Computed values

r2SCAN meta-GGA gives the 155Gd Mössbauer spectrum of GdZnGe [P63/mmc] an average isomer shift relative to the SmPd3 source of 0.57 mm/s.

r2SCAN meta-GGA gives NbRu3 [I4/mmm] an E_f of -0.1 eV per atom.

r²SCAN+rVV10 predicts that EuRbBr3 [No. 140] has an average atomic basin volume of rubidium from Bader analysis of 32.3 Å3, an average atomic basin volume of europium from Bader analysis of 20.6 Å3 and an average atomic basin volume of bromine from Bader analysis of 44.3 Å3.

PET-OMat-S (machine-learned potential) gives Zn2BaSi [No. 160] a G_H of 22.24 GPa, an E_Hill of 56.40 GPa, a C11 of 73.07 GPa, a C12 of 26.08 GPa, a C13 of 27.88 GPa and a C33 of 57.15 GPa.

r2SCAN meta-GGA gives the Pt2Te(11-22) surface [No. 194] a workfunction of 4.9 eV.

r2SCAN meta-GGA gives ZrCaO3 [No. 148] a Froehlich coupling parameter of the electron polaron of 5.08, a polaronic binding energy of a conduction electron of 422 meV and a mean energy of the longitudinal polar phonons of 78 meV.

r2SCAN meta-GGA predicts that Y3MgIn2 [Cmmm] has an electron-phonon interaction constant λ_el-ph of 0.22, a share of the total EPC constant due to the three lowest-frequency phonon branches of 26 %, a superconducting transition temperature of 0.00 K, a T_c (anisotropic) of 0.00 K, an electronic specific heat coefficient γ including electron-phonon enhancement of 9.8 mJ/(K² mol of formula units) and a N(E_F) for both spins of 0.57 per eV per atom.

When C4H6N10 (P21/c) is measured, the volume is 9.22 Å³/atom (193 K, diffraction). r²SCAN+rVV10 gives C4H6N10 [No. 14] an average volume per atom of 9 A^3/atom.

r²SCAN+U predicts that NbW3O8 [Pmmm] (remark: the magnetic order is undecided) has a magnetic moment of 0.6 Bohr magnetons per atom.

HSE06 hybrid DFT gives ZrSi2C3 [No. 44] an average volume per atom of 12 A^3/atom.

HSE06 hybrid DFT predicts that KWO8P2 [No. 14] has a calculated bandgap of 2.9 eV.

r²SCAN+rVV10 predicts that C16H4N2S2F6 [P-1] has an energy above the convex hull of 302 meV per atom, an E_coh of 5.45 eV per atom and a mass per unit volume of 1.94 g cm⁻³.

r2SCAN meta-GGA gives a neutral germanium monovacancy (VGe) in Al2ZnGeN4 [No. 121] (Ge-rich chemical potentials) a net moment change of 0.0 Bohr magnetons.

r²SCAN+U predicts that maricite MnNaPO4 has a Pugh's ductility index (B/G) of 2.17, a P-wave velocity V_P of 6.49 km/s, a v_t of 3.47 km/s, a mean sound speed of 3.87 km/s, a θ_Debye of 512 K and a minimal lattice thermal conductivity (k_min) of 1.5 W/(m K).

r2SCAN meta-GGA predicts that PtPdSb [No. 129] has a Fermi-level density of states g(E_F) in the presence of SOC of 0.67 per eV per atom.

r²SCAN + SOC gives Zn3In2Te6 [R3] (remark: The undoped crystal's own electrons and holes change the coefficient by 10 μV/K or more up to 10¹⁸ per cm³ at 900 K, and the second set's often at heavier doping and lower temperature too. Those values hang on the gap, and on giving electrons and holes the same relaxation time. r2SCAN usually makes a gap too narrow. HSE06 gives these bands a gap of 1.25 eV) an intrinsic conductivity normalised by the relaxation time τ at 600 K of 0.00027 ×10¹⁸ per Ω m s and an intrinsic conductivity normalised by the relaxation time τ at 900 K of 0.011 ×10¹⁸ per Ω m s.

r2SCAN meta-GGA predicts that PdTa3 [No. 63] has an electronic DOS in a window of about ±0.2 eV centered on the Fermi energy of 0.797 states/eV per atom.

r²SCAN+rVV10 gives the IrO2(110) (P4_2/mnm)/SrN6(011) (Fddd) interface (remark: this method failed a lab check: work of separation) a separation work of 1.66 J m⁻².

r²SCAN+rVV10 with HSE06 band edges predicts that Ta on Cu's site in AgCu2TaSe4 [P-42m] has a (0/+1) CTL above the VBM of 1.03 eV, a (0/+1) CTL below the CBM of 1.28 eV, a (-1/0) CTL above the VBM of 2.07 eV and a (-1/0) CTL below the CBM of 0.24 eV.

In the lab, VN (NaCl type, Fm-3m) shows a band gap of 0 eV (a metal, no gap). HSE06 hybrid DFT predicts that VN [No. 109] has a calculated bandgap of 0.4 eV.

r2SCAN meta-GGA predicts that Rh3Zr2Sc2 [No. 166] has an EFG tensor eigenvalue V_zz for Sc of -3.58 ×10²¹ V/m², a η of the EFG at Sc of 0.00, a Sc quadrupolar coupling magnitude of 19.0 MHz, a position of the highest-frequency peak in the scandium NQR spectrum of 4.08 MHz, an EFG tensor eigenvalue V_zz for Zr of 6.10 ×10²¹ V/m² and a η of the EFG at Zr of 0.00.

GGA-PBEsol predicts that Cu3Nb [No. 221] (remark: without LO-TO splitting) has a highest-frequency Γ mode without LO–TO splitting of 197 cm-1.

r2SCAN meta-GGA gives RhRu5V2 [No. 139] a volume-normalised absorption cross-section of a small spherical particle in water over 400–700 nm of 6.3 μm²/μm³ and a volume-normalised absorption cross-section of a small spherical particle in water over 700–1350 nm of 2.4 μm²/μm³.

r²SCAN+rVV10 predicts that a-Ti0.71Zr0.29O2 (remark: a learned potential made the glass; this method failed its lab check; its conductivities tend to be low) has a thermal conductivity at 600 K from Allen-Feldman theory of 1.33 W/(m K).

r2SCAN meta-GGA gives the (12-31) surface of Er2Rh12Ge7 [P-6] a surface energy σ of 1.7 J m⁻².

r²SCAN with HSE06 band edges gives Ag vacancy in Ag2MgSnS4 [P-42m] (in the growth that favours it most) (remark: further charges may be stable) a midgap formation energy of 0.70 eV.

r2SCAN meta-GGA predicts that MgYLa3 [No. 12] has a number of 5d electrons per lanthanum atom in filled states of 2.5, a normalized first moment of the occupied La 5d projected density of states about E_F of -0.96 eV, a number of 4f electrons per lanthanum atom in filled states of 0.1, a normalized first moment of the occupied La 4f projected density of states about E_F of -0.62 eV, a number of 4d electrons per yttrium atom in filled states of 2.0 and a normalized first moment of the occupied Y 4d projected density of states about E_F of -0.90 eV.

r2SCAN meta-GGA predicts that Y3NiHg2In3 [P-62m] has an imaginary part of the interband dielectric function at 0.5 eV of 67, an imaginary part of the interband dielectric function at 0.75 eV of 33, an imaginary part of the interband dielectric function at 1 eV of 28, an imaginary part of the interband dielectric function at 1.25 eV of 31, an imaginary part of the interband dielectric function at 1.5 eV of 28 and an imaginary part of the interband dielectric function at 2 eV of 14.

r²SCAN+rVV10 shifted to the HSE06 gap predicts that Sr8As5Br [No. 82] has a calculated absorption onset relative to the band gap of 0.13 eV, a photon energy hν at the 10 per micron onset of direct absorption of 2.40 eV, an α_dir(589 nm) of 2.1 per μm and an ideal solar cell efficiency for a 0.5 μm thick absorber with direct absorption only of 21.5 %.

r²SCAN + SOC gives Cs2TiO8P2 [No. 62] a spin splitting of the valence band of 0.00 meV, a valence-band spin-splitting constant of 0.00 eV Å, a conduction band spin-splitting energy of 0.00 meV and a linear spin-splitting coefficient of the conduction band of 0.00 eV Å.

r²SCAN+rVV10 gives C16H32CoN2O16P4 [P-1] an EFG tensor eigenvalue V_zz for N of 2.34 ×10²¹ V/m², a η of the EFG at N of 0.17, a N quadrupolar coupling magnitude of 1.16 MHz, a position of the highest-frequency peak in the nitrogen NQR spectrum of 0.919 MHz, an EFG tensor eigenvalue V_zz for Co of 10.1 ×10²¹ V/m² and a η of the EFG at Co of 0.52.

r2SCAN meta-GGA predicts that Mn4Ta3Ti [No. 123] has a 3d-projected local density of states at the Fermi level per eV per titanium atom of 0.19, a 5d-projected local density of states at the Fermi level per eV per tantalum atom of 0.16 and a 3d-projected local density of states at the Fermi level per eV per manganese atom of 0.74.